Computed values

Task: estimate the r2SCAN+rVV10 with HSE06 band edges result for antifluorite Na2O (110) on a cubic AlP (110) substrate, coincidence cell 2.
Answer: valence band step from the substrate to the film -2.72 eV and conduction band step from the substrate to the film -1.39 eV

Task: estimate the r²SCAN result for SrAu5Zn2 (space group #71).
Answer: Sr-4d N(E_F) per eV per Sr atom 0.44, Au-5d N(E_F) per eV per Au atom 0.079 and Zn-3d N(E_F) per eV per Zn atom 0.006

Task: estimate the HSE06 result for YCu3Te3 (space group #148).
Answer: computed band gap 1.31 eV
Experimentally, YCu3Te3 (trigonal, P-3) has a band gap of 0.72 eV (thermal gap from conductivity).

Q: What does r²SCAN give for an antimony-on-tantalum substitution (Sb_Ta) in Ta2Co (space group #140) (1 in 16)?
A: The electronic DOS in a window of about ±0.4 eV centered on the Fermi energy is 0.881 states/eV per atom.

Task: estimate the r²SCAN result for BaCaMgAu2 (space group I-4m2).
Answer: bare conduction-electron plasma energy E_p 3.79 eV, lowest plasmon energy ħω_pl 4.06 eV, above-plasmon transparency window width 0.00 eV, negative of the ratio of the real to the imaginary part of the permittivity at 633 nm 0.65, solar energy absorption of an opaque layer 33 % and visible light transmittance of a 10 nm film 38 %

Task: estimate the r2SCAN with HSE06 band edges result for an oxygen-site vacancy (V_O) in Sr6TiO8 (space group #225) (site 24e at 0.2 0 0) (remark: further charges may be stable).
Answer: full width at half maximum of the emission band at room temperature for hole capture at charge +1 0.53 eV

Q: What does r2SCAN+rVV10 give for KBiCu2Cl6 (space group R-3)?
A: The electron eff. mass (ab plane) is 0.63 mₑ and the m_e* along c is 3.7 mₑ.

Q: What does r²SCAN give for ZrSi2O6(100) surface (space group #15)?
A: The surface energy per unit area is 1.04 J/m^2.

Task: estimate the r²SCAN result for Ca2NiIr4Ge3 (space group #115).
Answer: mean Bader atomic volume of calcium 12.8 Å3, mean Bader atomic volume of nickel 13.0 Å3, mean Bader atomic volume of iridium 22.8 Å3 and mean Bader atomic volume of germanium 14.9 Å3

Task: estimate the r²SCAN result for Cu2CdGeSe2S2 (space group C2) (at 300 K).
Answer: frequency at 50% cumulative lattice thermal conductivity for 100 nm grains 37 1/cm and frequency at 90% cumulative lattice thermal conductivity for 100 nm grains 81 1/cm

Task: estimate the r²SCAN result for W3SiN5 (space group #149).
Answer: formation energy per atom -0.74 eV per atom

Task: estimate the r2SCAN+rVV10 result for P63/mmc Lu(0001) on P-3m1 CaMg2Sb2(0001).
Answer: shortest interatomic distance across the interface 3.01 Å and interface dipole (ID) 0.874 eV

Task: estimate the PBEsol result for Y3BiTe2 (space group #12).
Answer: Debye temperature Θ_D from the average sound velocity 225.4 K

Q: What does r2SCAN+rVV10 with HSE06 band edges give for R-3m KNdS2(10-14) on Pca21 PtGeSe(010) (remark: 4f levels left out)?
A: The valence band step from the substrate to the film is -0.84 eV and the conduction band step from the substrate to the film is 1.34 eV.

Task: estimate the r2SCAN+rVV10 result for Mg2TeS (space group R3m) (at 300 K).
Answer: median MFP of heat-carrying phonons 56 nm, thermal-conductivity-weighted median phonon group velocity 2.3 km/s and median relaxation time τ of the heat carriers 28 ps

Task: estimate the r2SCAN+D4 result for Pt2AlTe6 (space group #162).
Answer: shear elastic modulus 17 GPa and Young modulus 43 GPa

Task: estimate the r2SCAN+D3(BJ) result for a neutral tellurium-site vacancy (V_Te) (site 3 of 3) in Hf3S2SeTe3 (space group #8) (27-atom cell).
Answer: average outward movement of the atoms coordinating the defect site 0.318 Å and maximum atomic displacement in the host lattice 0.331 Å

Task: estimate the rVV10 result for Fe2CoPt2Ni (space group #99).
Answer: net magnetization 1.46 μ_B/atom

Task: estimate the PET-OMAD-S (machine-learned potential) result for MgHfAg2 (space group #225).
Answer: longitudinal sound speed in the polycrystalline material 3.928 km/s, transverse wave speed c_T in a polycrystalline solid 1.931 km/s and Debye temperature Θ_D from the average sound velocity 245.5 K

Task: estimate the LDA result for TaMo2B2 (space group #127).
Answer: electronic DOS in a window of about ±0.2 eV centered on the Fermi energy 0.482 states/eV per atom

Q: What does r2SCAN+U give for Yb2FeSbO7 (space group Imma)?
A: The E_VBM − E_VBM(opposite spin) is 0.02 eV and the opposite-spin conduction band edge above the CBM is 2.28 eV.

Task: estimate the PET-OMAD-S (machine-learned potential) result for Be3CdZn3S7 (space group #160).
Answer: isotropic shear modulus μ (Hill approximation) 34.18 GPa, Hill Young's modulus E_H 89.57 GPa, C11 128.0 GPa, C12 51.15 GPa, C13 46.70 GPa and C33 166.6 GPa

Q: What does r²SCAN give for NiPt6Zn5 (space group #71)?
A: The bulk modulus is 199 GPa.

Q: What does MS1 give for TiNiAs(100) surface (space group #62) (12.3 Å film)?
A: The computed band gap is 0.00 eV.

Task: estimate the r2SCAN+rVV10 result for Cs2AgNbSe4 (space group #70) (at 300 K).
Answer: median heat-carrier speed in the least thermally conductive direction 0.74 km/s and median τ of heat-carrying phonons along the direction of lowest κ 17 ps

Q: What does r²SCAN give for L12 PdAu3?
A: The DOS at the Fermi level (SOC included) is 0.32 per eV per atom.

Task: estimate the RS-DDH result for Rb2LaBiTe4 (space group #10) (at 1 GPa).
Answer: computed band gap 2.16 eV

Task: estimate the r²SCAN result for Li5NBr2 (space group Immm) (at 8 GPa).
Answer: cell length a 3.744 Å, b-axis lattice constant 5.598 Å, unit cell dimension c 10.78 Å, crystallographic density D_x 3.066 g/cm3, mean nearest-neighbour distance 2.002 Å and minimum first-shell distance around N 1.838 Å
In the lab, Li5NBr2 (Immm) shows a = 6.024, b = 11.796, c = 3.907 Å (powder X-ray diffraction, on the paper's own axes).

Task: estimate the rev-vdW-DF2 result for SnB2TiO6 (space group R-3) (-1.6% biaxial strain in the (11-20) plane).
Answer: computed band gap 1.79 eV

Task: estimate the r2SCAN+rVV10 result for Pb(AsF6)F (space group #2).
Answer: average Bader charge of Pb 1.68 e, average Bader charge of As 3.27 e and average Bader charge of F -0.71 e

Q: What does HISS give for PtAg8(001) surface (space group #139) (6.0 Å film) (remark: doubtful)?
A: The electronic DOS in a window of about ±0.2 eV centered on the Fermi energy is 0.287 states/eV per atom.

Task: estimate the r2SCAN+rVV10 result for Cs2In2Cl5 (space group #74).
Answer: average Bader charge of Cs 0.88 e, average Bader charge of In 0.98 e and average Bader charge of Cl -0.75 e